We ran PBEsol, harmonic on Y5Ge3 (space group P63/mcm) and found that its ratio of the lowest phonon gap's upper edge to its lower (1 if there is no gap) by PBEsol is 1, its zero-point energy by PBEsol is 25.1 meV per atom and its vibrational entropy at 298 K by PBEsol is 301.6 J/(mol K).
When ScGa2AlN4 (space group Cmmm) is calculated with PET-OMAD-S (machine-learned potential), the lowest optical phonon at the zone centre (negative if imaginary) is 141.7 cm⁻¹, the mean linear thermal expansion coefficient at 300 K is 10.51 10⁻⁶/K, the mean Grüneisen parameter at 300 K is 2.068, the heat capacity at constant pressure at 300 K is 156.40 J/(mol K) and the entropy at 298.15 K is 138.96 J/(mol K).
When HfB12 (hafnium dodecaboride) (space group Fm-3m) is calculated with PET-MAD corrected by r2SCAN, by thermodynamic integration, the heat of fusion by a potential corrected by DFT is 540 kJ/mol, the change of volume on melting by a potential corrected by DFT is 9.7 % and the melting point is 2225 K.
We ran r2SCAN+rVV10, quasi-harmonic to first order, at constant pressure, with the electrons' part, if any on KNaTe (space group P4/nmm) and found that its heat capacity at constant pressure at 300 K by r2SCAN is 75.6 J/(mol K).
When InSc2N3 (space group P3m1) is calculated with PET-OMAD-S (machine-learned potential), the lowest optical phonon at the zone centre (negative if imaginary) is 81.13 cm⁻¹, the mean linear thermal expansion coefficient at 300 K is 3.560 10⁻⁶/K, the mean Grüneisen parameter at 300 K is 0.683, the heat capacity at constant pressure at 300 K is 114.54 J/(mol K) and the entropy at 298.15 K is 113.58 J/(mol K).
We ran PBEsol on CsLuS2 (space group R-3m) and found that its entropy at 298.15 K is 150.32 J/(mol K).
Experiment gives InN (wurtzite, P63mc) at ambient pressure a linear thermal expansion coefficient of 3.8 10⁻⁶/K (298 K), a linear thermal expansion coefficient of 3.75 10⁻⁶/K (in the basal plane, 260 K), a linear thermal expansion coefficient of 2.9 10⁻⁶/K (along c, 300 K) and a heat capacity of 41.74 J/(mol K) (300 K, calorimetry). We ran PET-OMAD-S (machine-learned potential) on wurtzite indium(III) nitride (InN) (space group P63mc) (6 GPa) and found that its lowest optical phonon at the zone centre (negative if imaginary) is 76.39 cm⁻¹, its mean linear thermal expansion coefficient at 300 K is 2.809 10⁻⁶/K, its thermal expansion coefficient across the c axis at 300 K is 0.328 10⁻⁶/K, its thermal expansion coefficient along the c axis at 300 K is 7.772 10⁻⁶/K, its mean Grüneisen parameter at 300 K is 0.623 and its heat capacity at constant pressure at 300 K is 38.46 J/(mol K).
Experimentally, W (Im-3m) has a linear thermal expansion coefficient of 4.5 10⁻⁶/K (bcc, wire), a Grüneisen parameter of 1.62 (bcc), a heat capacity of 24.3 J/(mol K) (bcc, 298.15 K) and a standard entropy of 7.806 cal/(mol K) (298.15 K, low-temperature calorimetry). When bcc wolfram (W) is calculated with PBE, the mean linear thermal expansion coefficient at 300 K is 4.664 10⁻⁶/K, the mean Grüneisen parameter at 300 K is 1.729, the heat capacity at constant pressure at 300 K is 24.27 J/(mol K) and the entropy at 298.15 K is 33.68 J/(mol K).
When BaSiN2 (space group Cmce) is calculated with PBEsol, harmonic, at constant volume, the harmonic heat capacity at 298 K by PBEsol is 70.4 J/(mol K).
As measured, CaF2 (Fm-3m) at ambient pressure has a Grüneisen parameter of 1.7 (derived from expansion, compressibility and heat capacity) and a standard entropy of 68.5 J/(mol K) (298 K). As measured, CaF2 (fluorite, Fm-3m) at ambient pressure has a linear thermal expansion coefficient of 19 10⁻⁶/K (273 to 373 K) and a heat capacity of 66.9 J/(mol K) (single crystal, 296.5 K). We ran PBEsol on CaF2 (space group Fm-3m) (at 8 GPa) and found that its lowest optical phonon at the zone centre (negative if imaginary) is 304.2 cm⁻¹, its mean linear thermal expansion coefficient at 300 K is 12.21 10⁻⁶/K, its mean Grüneisen parameter at 300 K is 1.564, its heat capacity at constant pressure at 300 K is 64.47 J/(mol K) and its entropy at 298.15 K is 61.29 J/(mol K).
We ran PET-MAD, by thermodynamic integration on ZrCu4P3 (space group R-3m) and found that its melting point by a universal potential is 1378 K, its heat of fusion by a universal potential is 124.8 kJ/mol and its change of volume on melting by a universal potential is 1.5 %.
We ran PBEsol, quasi-harmonic to first order, at constant pressure, with the electrons' part, if any on Zr3As2 (space group Pnma) and found that its heat capacity at constant pressure at 300 K by PBEsol is 120.0 J/(mol K).
When HfPtSi (space group F-43m) is calculated with PET-OMAD-S (machine-learned potential), the lowest optical phonon at the zone centre (negative if imaginary) is 181.2 cm⁻¹, the mean linear thermal expansion coefficient at 300 K is 7.491 10⁻⁶/K, the mean Grüneisen parameter at 300 K is 1.749, the heat capacity at constant pressure at 300 K is 70.08 J/(mol K) and the entropy at 298.15 K is 95.76 J/(mol K).
Experiment gives AgGaS2 (I-42d) a linear thermal expansion coefficient of 3.33 10⁻⁶/K (chalcopyrite, 301 K, average over axes, X-ray powder diffraction), a heat capacity of 97.6 J/(mol K) (292 K) and a standard entropy of 145.1 J/(mol K) (298 K, EMF). When chalcopyrite AGS (AgGaS2) (space group I-42d) is calculated with PET-OMAD-S (machine-learned potential), the lowest optical phonon at the zone centre (negative if imaginary) is 35.63 cm⁻¹, the mean linear thermal expansion coefficient at 300 K is 6.226 10⁻⁶/K, the mean Grüneisen parameter at 300 K is 0.707, the heat capacity at constant pressure at 300 K is 91.40 J/(mol K) and the entropy at 298.15 K is 137.16 J/(mol K).
Experiment gives AlN (P63mc) at ambient pressure a linear thermal expansion coefficient of 3.042 10⁻⁶/K (in the basal plane, 300 K, handbook value). Experiment gives AlN (hexagonal, P63mc) at ambient pressure a linear thermal expansion coefficient of 4.2 10⁻⁶/K (along c). Experiment gives AlN (wurtzite, P63mc) at ambient pressure a linear thermal expansion coefficient of 4.3 10⁻⁶/K (ceramic, 293 to 473 K, hot-pressed) and a heat capacity of 30.1 J/(mol K) (298 K). When wurtzite aluminium nitride (AlN) (space group P63mc) (20 GPa) is calculated with LDA, the lowest optical phonon at the zone centre (negative if imaginary) is 236.7 cm⁻¹, the mean linear thermal expansion coefficient at 300 K is 1.457 10⁻⁶/K, the thermal expansion coefficient across the c axis at 300 K is 1.879 10⁻⁶/K, the thermal expansion coefficient along the c axis at 300 K is 0.613 10⁻⁶/K, the mean Grüneisen parameter at 300 K is 0.510 and the heat capacity at constant pressure at 300 K is 27.76 J/(mol K).
When BaTb2NiO5 (space group Immm) is calculated with r2SCAN, quasi-harmonic to first order, at constant pressure, with the electrons' part, if any, the heat capacity at constant pressure at 300 K by r2SCAN is 192.6 J/(mol K).
We ran PBEsol, harmonic, at constant volume on CaGeO3 (calcium metagermanate) (space group R-3c) and found that its harmonic heat capacity at 298 K by PBEsol is 97.0 J/(mol K).
We ran PBEsol, harmonic on CsNbCl6 (caesium hexachloroniobate(V)) (space group F-43m) and found that its ratio of the lowest phonon gap's upper edge to its lower (1 if there is no gap) by PBEsol is 1.19, its zero-point energy by PBEsol is 27.6 meV per atom, its vibrational entropy at 298 K by PBEsol is 350.4 J/(mol K) and its harmonic heat capacity at 298 K by PBEsol is 187.2 J/(mol K).
When Mn2BeB2 (space group P4/mbm) is calculated with a learned potential, harmonic, on a structure that the potential relaxed and DFT didn't, the ratio of the lowest phonon gap's upper edge to its lower (1 if there is no gap) by a learned potential is 1.03, the zero-point energy by a learned potential is 88.5 meV per atom and the vibrational entropy at 298 K by a learned potential is 56.0 J/(mol K).
In the lab, Mg (P63/mmc) shows a linear thermal expansion coefficient of 27.1 10⁻⁶/K (hexagonal), a linear thermal expansion coefficient of 26.1 10⁻⁶/K (hcp, single crystal, in the basal plane, 293 to 373 K, direct dilatometry), a linear thermal expansion coefficient of 26 10⁻⁶/K (along c, 293 K), a Grüneisen parameter of 1.5 and a heat capacity of 24.8 J/(mol K) (298.15 K). When α-magnesium metal (Mg) is calculated with PBEsol, the lowest optical phonon at the zone centre (negative if imaginary) is 128.7 cm⁻¹, the mean linear thermal expansion coefficient at 300 K is 22.93 10⁻⁶/K, the thermal expansion coefficient across the c axis at 300 K is 21.91 10⁻⁶/K, the thermal expansion coefficient along the c axis at 300 K is 24.96 10⁻⁶/K, the mean Grüneisen parameter at 300 K is 1.490 and the heat capacity at constant pressure at 300 K is 24.48 J/(mol K).
When AlB2-type scandium diboride (ScB2) (space group P6/mmm) is calculated with PBEsol, harmonic, at constant volume, the harmonic heat capacity at 298 K by PBEsol is 47.7 J/(mol K).
We ran PBEsol on In2BP3 (space group I-4m2) and found that its lowest optical phonon at the zone centre (negative if imaginary) is 50.49 cm⁻¹, its mean linear thermal expansion coefficient at 300 K is 5.164 10⁻⁶/K, its mean Grüneisen parameter at 300 K is 0.738, its heat capacity at constant pressure at 300 K is 128.64 J/(mol K) and its entropy at 298.15 K is 158.40 J/(mol K).
We ran PET-OMAD-S (machine-learned potential) on In2SbP (space group P-4m2) and found that its mean linear thermal expansion coefficient at 300 K is 5.843 10⁻⁶/K, its mean Grüneisen parameter at 300 K is 0.684, its heat capacity at constant pressure at 300 K is 94.44 J/(mol K) and its entropy at 298.15 K is 154.64 J/(mol K).
When KLiCdO2 (space group Pnma) is calculated with a learned potential, harmonic, on a structure that the potential relaxed and DFT didn't, the ratio of the lowest phonon gap's upper edge to its lower (1 if there is no gap) by a learned potential is 1, the zero-point energy by a learned potential is 50.0 meV per atom and the vibrational entropy at 298 K by a learned potential is 127.5 J/(mol K).